{"compound": "Zr5VFe4", "space_group": "P4/mmm", "method": "r²SCAN", "E_f [eV/atom]": -0.03}
{"compound": "Ga11TiSe30 (gallium titanium selenide)", "space_group": "P1, #1", "method": "r2SCAN+rVV10", "site magnetic moment (max.) [μ_B]": 0.77, "net magnetization [T]": 0.00, "ferromagnetic stabilization energy relative to the lowest competing magnetic order [meV per magnetic atom]": -1}
{"compound": "SrLaCdIn intermetallic", "space_group": "F-43m, #216", "method": "HSE06", "remark": "doubtful: it includes the strain energy of another functional's geometry", "E_f [eV/atom]": -0.46}
{"compound": "TbCu4Au", "space_group": "F-43m", "method": "r²SCAN", "Fermi-level DOS projected onto Tb 5d orbitals (per eV per Tb atom)": 0.94, "Fermi-level DOS projected onto Cu 3d orbitals (per eV per Cu atom)": 0.17, "Fermi-level DOS projected onto Au 5d orbitals (per eV per Au atom)": 0.039}
{"compound": "Pr2Ni2O7", "space_group": "Fd-3m", "method": "r²SCAN", "V/N [Å^3/atom]": 11.9}
{"compound": "Sr2TmTaO6", "space_group": "P21/c", "system": "(001) surface, ending in O over 2 Sr, from the bulk band edges", "method": "HSE06", "remark": "4f levels left out", "VBM depth below vacuum [eV]": 5.23}
{"compound": "TaNiTe2 (tantalum nickel telluride)", "space_group": "Pmna, #53", "method": "r²SCAN", "magnetic moment per atom [Bohr magnetons per atom]": 0.00}
{"compound": "Pr3BiO7", "space_group": "Cmcm", "method": "HSE06", "remark": "4f levels left out", "theoretical band-gap energy [eV]": 2.60}
{"compound": "Li2CrTiO4 (lithium chromium titanium oxide)", "space_group": "Pnma, #62", "method": "r2SCAN+U", "net magnetization [T]": 0.32}
{"compound": "Ag1 O8 S2 Te1", "space_group": "C2/m, #12", "method": "r2SCAN+rVV10", "B/G": 2.36, "longitudinal wave velocity [km s⁻¹]": 3.64, "transverse sound velocity [km s⁻¹]": 1.89, "Debye velocity [km s⁻¹]": 2.12, "characteristic Debye temperature Θ [K]": 263, "minimal lattice thermal conductivity (k_min) [W/m-K]": 0.72}
{"compound": "BaYAuSe3", "space_group": "C2/m", "method": "derived from the RPA on the volume (on r2SCAN's orbitals)", "theoretical density from the RPA equilibrium volume [g/cm3]": 6.13}
{"compound": "rock-salt TaC", "space_group": "Fm-3m", "system": "Ir substituting for Ta, 1 in 16", "method": "vdW-DF3-opt1", "N(E) within ~0.4 eV of EF [states/eV per atom]": 0.360}
{"compound": "In7P2As3Sb2", "space_group": "R3m", "system": "-2.25% uniaxial strain along [1-100], other dimensions held", "method": "PBEsol", "E(ε) − E(0) [meV/atom]": 4.005, "uniaxial tensile stress (negative in compression) [GPa]": -2.058}
{"compound": "phi-AgIn2", "method": "r²SCAN", "V/N [Å^3/atom]": 22.4, "experiment": "volume = 22.17 Å³/atom (diffraction)"}
{"compound": "Ti2MoFe intermetallic", "space_group": "Pmma, #51", "method": "r²SCAN", "DOS at EF [per eV per atom]": 0.99}
{"compound": "TiMn2B2", "space_group": "I4/mmm", "method": "r²SCAN", "n(Ti 3d) per atom summed over filled states": 2.8, "band center ε_3d − EF of occupied Ti states [eV]": -2.67, "n(Mn 3d) per atom summed over filled states": 5.7, "band center ε_3d − EF of occupied Mn states [eV]": -3.09, "n(B 2p) per atom summed over filled states": 2.8, "band center ε_2p − EF of occupied B states [eV]": -4.15}
{"compound": "Ge1 Ru2 Sb1", "space_group": "Pmc21, #26", "method": "r²SCAN", "V/N [Å^3/atom]": 16.6}
{"compound": "Hf1 K2 O6 Te1", "space_group": "Fm-3m, #225", "method": "r²SCAN", "min. optical phonon freq. at Γ (imag. as negative) [cm⁻¹]": 146.3, "ε∞ (isotropic average)": 3.853, "directionally averaged long-wavelength refractive index": 1.963, "ne − no": 0.000}
{"compound": "C7H4AsF7N4S3", "space_group": "P-1, #2", "method": "r2SCAN + spin-orbit coupling", "SOC-corrected r2SCAN band gap [eV]": 1.80}
{"compound": "Li4Ag2Te3 (lithium silver telluride)", "space_group": "P-3m1, #164", "system": "(0001) surface", "method": "r2SCAN+D4", "γ_surf [J/m^2]": 0.28}
{"compound": "Cr2RhWO8 (chromium rhodium tungsten oxide)", "space_group": "Cmmm, #65", "method": "r2SCAN+U", "largest on-site spin moment (sphere-integrated) [μ_B]": 2.27}
{"compound": "KGdPdO3 (potassium gadolinium palladium oxide)", "space_group": "C2/m, #12", "method": "r²SCAN", "crystallographic density Dx [g/cm3]": 6.51, "energy relative to the most stable decomposition products [meV/atom]": 96, "cohesive energy per atom [eV/atom]": 4.99}
{"compound": "Ba2BiSb2", "space_group": "Immm", "method": "r2SCAN+rVV10", "mean atoms-in-molecules (AIM) charge on Ba [e]": 1.26, "mean atoms-in-molecules (AIM) charge on Bi [e]": -0.44, "mean atoms-in-molecules (AIM) charge on Sb [e]": -1.04}
{"compound": "brownmillerite Sr2In2O5", "space_group": "Ima2", "system": "Li on Sr's site", "method": "r2SCAN with HSE06 band edges", "remark": "further charges may be stable", "emission FWHM at 300 K for electron capture in charge state 0 [eV]": 0.56}
{"compound": "ordered In0.2Ga0.6Al0.2", "space_group": "C2/m, #12", "method": "r²SCAN", "Drude plasma energy ħΩ_p [eV]": 7.21, "root-mean-square Fermi velocity [×10⁵ m/s]": 10.6, "resistivity–mean free path product (ρλ) [×10⁻¹⁶ Ω m²]": 10.5, "minimum plasma frequency [eV]": 6.62, "highest plasma frequency ωp in any direction [eV]": 7.88, "ρ × λ (best axis) [×10⁻¹⁶ Ω m²]": 8.73}
{"compound": "CsSrCl3 (cesium strontium chloride)", "space_group": "P4/mbm, #127", "method": "BLYP", "E_f [eV/atom]": -2.62}
{"compound": "CsAgAlF6 (cesium silver aluminum fluoride)", "space_group": "C2, #5", "method": "r2SCAN+rVV10", "V/N [Å^3/atom]": 18.1, "experiment": "CsAgAlF6 (Pnma): volume = 15.37 Å³/atom (diffraction)"}
{"compound": "Ti2O (titanium oxide)", "space_group": "Cmcm, #63", "method": "r²SCAN", "modulus of rigidity [GPa]": 100, "Young's modulus of elasticity [GPa]": 255, "Poisson's ratio σ": 0.27, "crystallographic density Dx [g/cm3]": 5.16, "bulk modulus B [GPa]": 185, "Ranganathan–Ostoja-Starzewski anisotropy index": 0.22, "experiment": "Ti2O (hexagonal, P-3m1): density = 5 g/cm³ (X-ray density)"}
{"compound": "Cs2RbYF6 (cesium rubidium yttrium fluoride)", "space_group": "P-1, #2", "method": "r²SCAN", "hull distance [meV/atom]": 0.0, "cohesive energy per atom [eV/atom]": 4.73, "crystallographic density Dx [g/cm3]": 4.14}
{"compound": "Y2UPuO8 (yttrium uranium plutonium oxide)", "space_group": "Pmmm, #47", "method": "r²SCAN", "mh* along a [m_0]": 3.6, "mh* (∥ c) [m_0]": 10, "mh* along b [m_0]": 31}
{"compound": "ordered Ta0.5Nb0.5Co2", "space_group": "P63mc, #186", "method": "r²SCAN", "lattice constant a [angstrom]": 4.784, "c lattice constant [angstrom]": 7.862, "crystallographic density Dx [g/cm3]": 10.86, "mean nearest-neighbour distance [angstrom]": 2.507}
{"compound": "Mo6GaGe (molybdenum gallium germanide)", "space_group": "Pm-3, #200", "method": "r²SCAN", "molybdenum electric field gradient (Vzz) [×10²¹ V/m²]": 5.55, "η of the EFG at Mo": 0.59, "absolute value of eQV_zz/h at the molybdenum nucleus [MHz]": 2.95, "highest zero-field quadrupole resonance frequency of the Mo nuclei [MHz]": 0.836, "gallium electric field gradient (Vzz) [×10²¹ V/m²]": 0.00, "germanium electric field gradient (Vzz) [×10²¹ V/m²]": 0.00}